r2SCAN predicts that KNa2NiO2 (potassium sodium nickel oxide) [#139] has a bulk over shear modulus of 4.05, a longitudinal sound speed of 4.47 km/s, a transverse sound speed of 1.93 km/s, a mean sound speed of 2.18 km/s, a Debye temperature of 256 K and a minimum lattice thermal conductivity of 0.72 W/(m K).
r2SCAN+SOC gives Cu2InAlSeS3 [P1] (remark: The undoped crystal's own electrons and holes change the coefficient by 10 μV/K or more up to 10¹⁸ per cm³ at 900 K, and the second set's often at heavier doping and lower temperature too. Those values hang on the gap, and on giving electrons and holes the same relaxation time. r2SCAN usually makes a gap too narrow. HSE06 gives these bands a gap of 1.87 eV) a undoped Seebeck coefficient (600 K) of -639 μV/K and a undoped Seebeck coefficient (900 K) of -436 μV/K.
r2SCAN+rVV10 with HSE06 band edges predicts that F-43m InSb(110) on Pbcn AlTaO4(010) has a valence offset (film less substrate) of 2.96 eV and a conduction offset (film less substrate) of -1.94 eV.
r2SCAN with HSE06 band edges predicts that S on F's site in BaWTeO5F2 [P21/c] (site 4e at 0.0 0.67 0.97) (remark: further charges may be stable) has a zero phonon line (electron capture at charge 0) of 2.32 eV, a relaxation energy (electron capture at charge 0) of 0.97 eV, a mean phonon energy (electron capture at charge 0) of 54 meV, a lower bound on the Huang Rhys factor (electron capture at charge 0) of 17.8, a classical barrier to nonradiative capture (electron capture at charge 0) of 0.48 eV and an emission peak if radiative (electron capture at charge 0) of 1.36 eV.
HSE06 predicts that AsH2O4Rb [#43] has a calculated band gap of 6.0 eV.
r2SCAN predicts that K2PbZr3O8 [R3m] has an energy above hull of 69 meV/atom, a cohesive energy of 6.07 eV/atom, a density of 4.83 g/cm³ and a formation energy with spin-orbit coupling of -2.886 eV/atom.
r2SCAN+U gives MnPtF6 (manganese platinum fluoride) [#148] a mean Bader charge (Mn) of 1.74 e, a mean Bader charge (Pt) of 2.05 e and a mean Bader charge (F) of -0.63 e.
r2SCAN gives NaBa2AgO4 [P4/mmm] an electron density of states mass of 1.3 m_e, an effective density of conduction states at 300 K of 3.7e+19 per cm³, a distance to the next conduction band of 3.29 eV, a hole mass of 1.9 m_e, a hole density of states mass of 2.4 m_e and an effective density of valence states at 300 K of 9.1e+19 per cm³.
r2SCAN+rVV10 predicts that Ga2S4Te [#87] has an energy above hull of 8 meV/atom, a cohesive energy of 3.56 eV/atom, a density of 4.07 g/cm³ and a formation energy with spin-orbit coupling of -0.575 eV/atom.
PBEsol predicts that AlClHgS [#156] (remark: doubtful: it relaxed to a cell whose proportions differ from the given one's by over 8%) has an elastic constant C13 of 2.96 GPa, an elastic constant C33 of 14.89 GPa, an elastic constant C44 of 2.62 GPa and a Poisson's ratio (Hill average) of 0.269.
r2SCAN predicts that C3NSe4Y8 [#166] has a calculated band gap of 0.0 eV.
LDA predicts that a 2D sheet of VCl3 (vanadium(III) chloride) [#162] (1 layer) has a magnetic moment of 0.5 μB per atom.
r2SCAN gives the (011) surface plane of La4PdAu3 intermetallic [#25] (La termination above La and Pd) a work function of 2.7 eV.
r2SCAN+rVV10 predicts that Na2Cu2Te3 (sodium copper telluride) [#12] has a states at the Fermi level per eV per atom of its element (Cu 3d) of 0.29, a states at the Fermi level per eV per atom of its element (Te 5s) of 0.008 and a states at the Fermi level per eV per atom of its element (Te 5p) of 0.62.
HSE06 gives the (011) surface plane of Ti3SnO8 (titanium tin oxide) [#71] (2 O termination above TiSn, from the bulk band edges) a surface electron affinity of 5.3 eV.
HSE06 predicts that the (11-24) surface of AgSbTeO6 [P-31c] (ending in O over AgSbTeO4, from the bulk band edges) has a surface ionization energy of 7.1 eV.
r2SCAN gives Ba2SrY4O9 (barium strontium yttrium oxide) [#146] a highest zone-centre vibration of the computed cell of 639.4 cm⁻¹ and an energy of mixing from Sr3Y4O9 and Ba3Y4O9 in the R3 structure of 12.97 meV/atom.
r2SCAN+rVV10 predicts that Zr4TiTe8 (zirconium titanium telluride) [#166] has an electrons per atom (filled shells, Te 5p) of 4.4 and a band centre from the Fermi level (filled shells, Te 5p) of -3.35 eV.
r2SCAN+rVV10 with HSE06 band edges predicts that a WO3 (001) [P4/nmm]/LaN (100) [Fm-3m] heterostructure has a valence offset (film less substrate) of -1.92 eV and a conduction offset (film less substrate) of -0.894 eV.
r2SCAN+rVV10 predicts that Ag3Br6Cl2Pd [#12] has a reflectance (450 nm) of 20 %, a reflectance (550 nm) of 19 %, a reflectance (633 nm) of 29 % and a reflectance (650 nm) of 31 %.
r2SCAN predicts that Ga2GeSe [#122] has a magnetic moment of 0.0 μB per atom.
HISS predicts that D022 VAl3 [I4/mmm] (+1% biaxial strain in the (110) plane) has a lowest optical phonon at the zone centre (negative if imaginary) of 228.3 cm⁻¹.
RPA@r2SCAN predicts that SrAuAs (strontium gold arsenide) [#187] has a formation energy of -1.0 eV per atom.
r2SCAN+rVV10 gives the RuAl (100) [Pm-3m]/SrCO3 (001) [Pnma] interface (remark: this method failed a lab check: work of separation) a work of separation of 1.02 J/m².
HSE06 gives Li2PbNpBr8 (lithium lead neptunium bromide) [#2] a calculated band gap of 2.4 eV.
r2SCAN gives MgPdGa5 intermetallic [#123] (remark: metallic, and in good metals electrons carry most of the heat) a bulk over shear modulus of 5.08, a longitudinal sound speed of 3.88 km/s, a transverse sound speed of 1.53 km/s, a mean sound speed of 1.74 km/s, a Debye temperature of 199 K and a minimum lattice thermal conductivity of 0.57 W/(m K).
r2SCAN gives Sc2SiO5 (scandium oxyorthosilicate) [#141] an elastic constant (C11) of 360 GPa, an elastic constant (C12) of 121 GPa, an elastic constant (C13) of 114 GPa, an elastic constant (C33) of 230 GPa, an elastic constant (C44) of 98.3 GPa and an elastic constant (C66) of 91.4 GPa.
r2SCAN gives Zr2FeNiSb2 (zirconium iron nickel antimonide) [#160] an electron effective mass of 1.20 electron masses.
r2SCAN predicts that TlCu3S2 (thallium copper sulfide) [#12] has an energy above hull of 9 meV/atom, a cohesive energy of 3.57 eV/atom, a density of 7.07 g/cm³ and a formation energy with spin-orbit coupling of -0.265 eV/atom. When it is measured, the formation enthalpy is -159 kJ/mol, or -0.275 eV/atom (298 K, EMF).
r2SCAN predicts that ZrMn2 [R-3m] has a mean Bader charge (Zr) of 1.15 e and a mean Bader charge (Mn) of -0.57 e.
PET-OMat-S (machine-learned potential) gives ScNiRh2B2 (scandium nickel rhodium boride) [#66] a bulk modulus of 209 GPa.
r2SCAN predicts that the Zn–BeTe (110) interface has an interface energy of 0.449 J/m².